According to DFT-r2SCAN, BaCa2Bi2 (space group P-3m1, No. 164) has a softest optical mode frequency at q = 0 (negative if unstable) of 54.55 1/cm, a directionally averaged linear coefficient of thermal expansion (CTE) at 300 K of 13.46 ppm/°C, a CTE perpendicular to c at 300 K of 12.18 ppm/°C, a linear thermal expansivity along c at 300 K of 16.03 ppm/°C, a Gruneisen gamma at 300 K of 1.175 and an isobaric heat capacity Cp at T = 300 K of 123.35 J/(mol K). According to DFT-r2SCAN, RuIr3 (space group Pmmm) has a softest optical mode frequency at q = 0 (negative if unstable) of 134.7 1/cm, a directionally averaged linear coefficient of thermal expansion (CTE) at 300 K of 6.575 ppm/°C, a Gruneisen gamma at 300 K of 2.542, an isobaric heat capacity Cp at T = 300 K of 99.04 J/(mol K) and a S_298.15 of 136.04 J/(mol K). At the PET-OMAD-S (machine-learned potential) level, Mg2ZrO4 (space group C2/m) shows a softest optical mode frequency at q = 0 (negative if unstable) of 147.6 1/cm, a directionally averaged linear coefficient of thermal expansion (CTE) at 300 K of 7.853 ppm/°C, a Gruneisen gamma at 300 K of 1.265, an isobaric heat capacity Cp at T = 300 K of 133.42 J/(mol K) and a S_298.15 of 121.38 J/(mol K). According to DFT-PBEsol, PbHfO3 (space group P21/m) has a softest optical mode frequency at q = 0 (negative if unstable) of 55.99 1/cm, a directionally averaged linear coefficient of thermal expansion (CTE) at 300 K of 8.489 ppm/°C, a Gruneisen gamma at 300 K of 0.947, an isobaric heat capacity Cp at T = 300 K of 101.60 J/(mol K) and a S_298.15 of 121.20 J/(mol K). According to DFT-r2SCAN, Ir2B3 (space group P63/mmc, No. 194) has a softest optical mode frequency at q = 0 (negative if unstable) of 75.59 1/cm and an isobaric heat capacity Cp at T = 300 K of 93.70 J/(mol K). According to DFT-PBEsol, cadmium germanium arsenide (CdGeAs2) (space group P-4m2, No. 115) has a softest optical mode frequency at q = 0 (negative if unstable) of 38.38 1/cm, a directionally averaged linear coefficient of thermal expansion (CTE) at 300 K of 5.462 ppm/°C, a Gruneisen gamma at 300 K of 0.617, an isobaric heat capacity Cp at T = 300 K of 95.56 J/(mol K) and a S_298.15 of 155.12 J/(mol K). When CdGeAs2 (I-42d) is measured, the heat capacity is 96 J/(mol K) and the standard entropy is 153 J/(mol K) (298 K, integrated from measured Cp, low-temperature calorimetry). At the DFT-r2SCAN level, IrCd2 (space group Fm-3m, No. 225) shows a softest optical mode frequency at q = 0 (negative if unstable) of 133.7 1/cm, a directionally averaged linear coefficient of thermal expansion (CTE) at 300 K of 10.35 ppm/°C, a Gruneisen gamma at 300 K of 1.687, an isobaric heat capacity Cp at T = 300 K of 74.88 J/(mol K) and a S_298.15 of 130.68 J/(mol K). At the DFT-PBEsol level, Ag3TaSe2Te2 (space group Cmm2, No. 35) shows a softest optical mode frequency at q = 0 (negative if unstable) of 38.17 1/cm, a ⟨ε∞⟩ of 6.638, a directionally averaged linear coefficient of thermal expansion (CTE) at 300 K of 11.63 ppm/°C, a Gruneisen gamma at 300 K of 0.639, an isobaric heat capacity Cp at T = 300 K of 193.60 J/(mol K) and a S_298.15 of 343.04 J/(mol K). At the DFT-PBEsol level, Au2Sn (space group I4/mmm, No. 139) shows a softest optical mode frequency at q = 0 (negative if unstable) of 74.36 1/cm, a directionally averaged linear coefficient of thermal expansion (CTE) at 300 K of 21.64 ppm/°C, a CTE perpendicular to c at 300 K of 27.03 ppm/°C, a linear thermal expansivity along c at 300 K of 10.86 ppm/°C, a Gruneisen gamma at 300 K of 3.262 and an isobaric heat capacity Cp at T = 300 K of 79.02 J/(mol K). According to PET-OMAD-S (machine-learned potential), marcasite iron disulphide (FeS2) (space group Pnnm, No. 58) (at 4 GPa) has a softest optical mode frequency at q = 0 (negative if unstable) of 200.2 1/cm, a directionally averaged linear coefficient of thermal expansion (CTE) at 300 K of 6.376 ppm/°C, a Gruneisen gamma at 300 K of 1.281, an isobaric heat capacity Cp at T = 300 K of 60.81 J/(mol K) and a S_298.15 of 50.88 J/(mol K). In the lab, FeS2 (cubic, Pa-3) at ambient pressure shows a linear thermal expansion coefficient of 8.78 10⁻⁶/K (298 K, X-ray camera). In the lab, FeS2 (marcasite, Pnnm) at ambient pressure shows a heat capacity of 62 J/(mol K) and a standard entropy of 53.9 J/(mol K) (298 K). In the lab, FeS2 (pyrite, Pa-3) at ambient pressure shows a Grüneisen parameter of 1.47. At the PET-OMAD-S (machine-learned potential) level, Ga5P3Sb2 (space group I-4m2, No. 119) shows a softest optical mode frequency at q = 0 (negative if unstable) of 49.18 1/cm, a directionally averaged linear coefficient of thermal expansion (CTE) at 300 K of 2.365 ppm/°C, a Gruneisen gamma at 300 K of 0.279, an isobaric heat capacity Cp at T = 300 K of 228.5 J/(mol K) and a S_298.15 of 327.0 J/(mol K). At the DFT-PBEsol level, LuO2 (space group C2/m, No. 12) shows a softest optical mode frequency at q = 0 (negative if unstable) of 102.2 1/cm, a directionally averaged linear coefficient of thermal expansion (CTE) at 300 K of 7.095 ppm/°C, a Gruneisen gamma at 300 K of 1.329, an isobaric heat capacity Cp at T = 300 K of 59.46 J/(mol K) and a S_298.15 of 62.91 J/(mol K). At the DFT-PBEsol level, L21 ZrCu2In shows a softest optical mode frequency at q = 0 (negative if unstable) of 135.3 1/cm, a directionally averaged linear coefficient of thermal expansion (CTE) at 300 K of 12.20 ppm/°C, a Gruneisen gamma at 300 K of 1.932, an isobaric heat capacity Cp at T = 300 K of 98.76 J/(mol K) and a S_298.15 of 149.56 J/(mol K). At the DFT-PBEsol level, Ca6Mg2N (space group Fm-3m) shows a softest optical mode frequency at q = 0 (negative if unstable) of 50.68 1/cm, a directionally averaged linear coefficient of thermal expansion (CTE) at 300 K of 17.23 ppm/°C, a Gruneisen gamma at 300 K of 1.092, an isobaric heat capacity Cp at T = 300 K of 220.77 J/(mol K) and a S_298.15 of 311.40 J/(mol K). At the DFT-r2SCAN level, BeO (space group P42/mnm) shows a softest optical mode frequency at q = 0 (negative if unstable) of 186.8 1/cm, a CTE perpendicular to c at 300 K of 5.096 ppm/°C, a linear thermal expansivity along c at 300 K of 3.359 ppm/°C, an isobaric heat capacity Cp at T = 300 K of 26.16 J/(mol K) and a S_298.15 of 14.470 J/(mol K). Experimentally, BeO (P63mc) has a linear thermal expansion coefficient of 8.9 10⁻⁶/K (along c, 301 to 1405 K). Experimentally, BeO (alpha, P63mc) has a heat capacity of 25.8 J/(mol K) (300 K). Experimentally, BeO (bromellite, P63mc) has a standard entropy of 3.37 cal/(mol K) (298 K). Experimentally, BeO (hexagonal, P63mc) has a linear thermal expansion coefficient of 8.5 10⁻⁶/K (single crystal, in the basal plane, 293 to 1073 K). According to PET-OMAD-S (machine-learned potential), Ga2Al2As3Bi (space group Cmm2, No. 35) has a softest optical mode frequency at q = 0 (negative if unstable) of 50.18 1/cm, a directionally averaged linear coefficient of thermal expansion (CTE) at 300 K of 3.640 ppm/°C, a Gruneisen gamma at 300 K of 0.401, an isobaric heat capacity Cp at T = 300 K of 184.80 J/(mol K) and a S_298.15 of 275.52 J/(mol K). At the DFT-PBEsol level, HfZr3C (space group Pm-3m) shows a softest optical mode frequency at q = 0 (negative if unstable) of 133.6 1/cm, a directionally averaged linear coefficient of thermal expansion (CTE) at 300 K of 4.790 ppm/°C, a Gruneisen gamma at 300 K of 0.987, an isobaric heat capacity Cp at T = 300 K of 115.95 J/(mol K) and a S_298.15 of 167.40 J/(mol K). At the DFT-r2SCAN level, MgIn2Se4 (space group P-42m) shows a softest optical mode frequency at q = 0 (negative if unstable) of 56.74 1/cm, a directionally averaged linear coefficient of thermal expansion (CTE) at 300 K of 7.277 ppm/°C, a Gruneisen gamma at 300 K of 0.551, an isobaric heat capacity Cp at T = 300 K of 166.04 J/(mol K) and a S_298.15 of 269.85 J/(mol K). According to DFT-r2SCAN, GaAl4As2P3 (space group I-4m2, No. 119) has a softest optical mode frequency at q = 0 (negative if unstable) of 70.54 1/cm, a directionally averaged linear coefficient of thermal expansion (CTE) at 300 K of 3.626 ppm/°C, a Gruneisen gamma at 300 K of 0.554, an isobaric heat capacity Cp at T = 300 K of 213.5 J/(mol K) and a S_298.15 of 244.8 J/(mol K). At the DFT-PBEsol level, BaCa3Pd (space group Pm-3m) shows a softest optical mode frequency at q = 0 (negative if unstable) of 40.10 1/cm, a directionally averaged linear coefficient of thermal expansion (CTE) at 300 K of 13.43 ppm/°C, a Gruneisen gamma at 300 K of 0.903, an isobaric heat capacity Cp at T = 300 K of 126.05 J/(mol K) and a S_298.15 of 231.25 J/(mol K). At the DFT-PBEsol level, HfCu2Zn (space group Fm-3m, No. 225) shows a softest optical mode frequency at q = 0 (negative if unstable) of 144.3 1/cm, a directionally averaged linear coefficient of thermal expansion (CTE) at 300 K of 12.44 ppm/°C, a Gruneisen gamma at 300 K of 1.915, an isobaric heat capacity Cp at T = 300 K of 98.60 J/(mol K) and a S_298.15 of 148.80 J/(mol K). According to DFT-r2SCAN, NbNi2Si2 (space group I4/mmm) has a softest optical mode frequency at q = 0 (negative if unstable) of 158.2 1/cm, a directionally averaged linear coefficient of thermal expansion (CTE) at 300 K of 8.135 ppm/°C, a Gruneisen gamma at 300 K of 1.794, an isobaric heat capacity Cp at T = 300 K of 110.20 J/(mol K) and a S_298.15 of 121.60 J/(mol K). At the DFT-PBEsol level, monoclinic NiP2 (space group C2/c) shows a softest optical mode frequency at q = 0 (negative if unstable) of 98.01 1/cm, a directionally averaged linear coefficient of thermal expansion (CTE) at 300 K of 2.746 ppm/°C, a Gruneisen gamma at 300 K of 0.336, an isobaric heat capacity Cp at T = 300 K of 62.10 J/(mol K) and a S_298.15 of 64.56 J/(mol K). When it is measured, the standard entropy is 73.3 J/(mol K) (298 K). When NiP2 (cubic pyrite type, Pa-3) is measured, the heat capacity is 66.96 J/(mol K) (ceramic, 303.64 K, calorimetry with 4He cooling). At the PET-OMAD-S (machine-learned potential) level, In3PAsSb (space group Cm, No. 8) shows a softest optical mode frequency at q = 0 (negative if unstable) of 45.96 1/cm, a directionally averaged linear coefficient of thermal expansion (CTE) at 300 K of 4.755 ppm/°C, a Gruneisen gamma at 300 K of 0.554, an isobaric heat capacity Cp at T = 300 K of 141.84 J/(mol K) and a S_298.15 of 235.26 J/(mol K). According to PET-OMAD-S (machine-learned potential), TeO3 (space group R-3c) (at 2 GPa) has a softest optical mode frequency at q = 0 (negative if unstable) of 167.2 1/cm, a directionally averaged linear coefficient of thermal expansion (CTE) at 300 K of 8.762 ppm/°C, a CTE perpendicular to c at 300 K of 9.983 ppm/°C, a linear thermal expansivity along c at 300 K of 6.320 ppm/°C, a Gruneisen gamma at 300 K of 0.972 and an isobaric heat capacity Cp at T = 300 K of 74.68 J/(mol K). At the DFT-PBEsol level, InGaPAs (space group Pmm2, No. 25) shows a softest optical mode frequency at q = 0 (negative if unstable) of 67.58 1/cm, a directionally averaged linear coefficient of thermal expansion (CTE) at 300 K of 5.236 ppm/°C, a Gruneisen gamma at 300 K of 0.668, an isobaric heat capacity Cp at T = 300 K of 92.08 J/(mol K) and a S_298.15 of 131.68 J/(mol K). According to PET-OMAD-S (machine-learned potential), LaRu2As2 (space group I4/mmm) has a softest optical mode frequency at q = 0 (negative if unstable) of 88.82 1/cm, a directionally averaged linear coefficient of thermal expansion (CTE) at 300 K of 17.11 ppm/°C, a Gruneisen gamma at 300 K of 2.690, an isobaric heat capacity Cp at T = 300 K of 122.35 J/(mol K) and a S_298.15 of 177.20 J/(mol K). According to PET-OMAD-S (machine-learned potential), Sc2IrGa (space group Fm-3m, No. 225) has a softest optical mode frequency at q = 0 (negative if unstable) of 84.88 1/cm, a directionally averaged linear coefficient of thermal expansion (CTE) at 300 K of 12.03 ppm/°C, a Gruneisen gamma at 300 K of 1.973, an isobaric heat capacity Cp at T = 300 K of 96.04 J/(mol K) and a S_298.15 of 146.52 J/(mol K). According to DFT-PBEsol, PbCdSeTe (space group R3m, No. 160) has a softest optical mode frequency at q = 0 (negative if unstable) of 60.71 1/cm, a directionally averaged linear coefficient of thermal expansion (CTE) at 300 K of 19.45 ppm/°C, a Gruneisen gamma at 300 K of 2.207, an isobaric heat capacity Cp at T = 300 K of 102.12 J/(mol K) and a S_298.15 of 201.12 J/(mol K). According to DFT-r2SCAN, B11 TiAu (space group P4/nmm) has a softest optical mode frequency at q = 0 (negative if unstable) of 100.4 1/cm, a directionally averaged linear coefficient of thermal expansion (CTE) at 300 K of 9.855 ppm/°C, a Gruneisen gamma at 300 K of 1.963, an isobaric heat capacity Cp at T = 300 K of 48.50 J/(mol K) and a S_298.15 of 71.12 J/(mol K). At the DFT-r2SCAN level, InAl2Sb3 (space group Pmn21, No. 31) shows a softest optical mode frequency at q = 0 (negative if unstable) of 38.41 1/cm, a directionally averaged linear coefficient of thermal expansion (CTE) at 300 K of 4.602 ppm/°C, a Gruneisen gamma at 300 K of 0.577, an isobaric heat capacity Cp at T = 300 K of 139.68 J/(mol K) and a S_298.15 of 217.98 J/(mol K). At the DFT-r2SCAN level, stannite Cu2CdGeSe4 (space group I-42m) shows a softest optical mode frequency at q = 0 (negative if unstable) of 47.82 1/cm, a directionally averaged linear coefficient of thermal expansion (CTE) at 300 K of 8.541 ppm/°C, a Gruneisen gamma at 300 K of 0.966, an isobaric heat capacity Cp at T = 300 K of 191.76 J/(mol K) and a S_298.15 of 310.32 J/(mol K).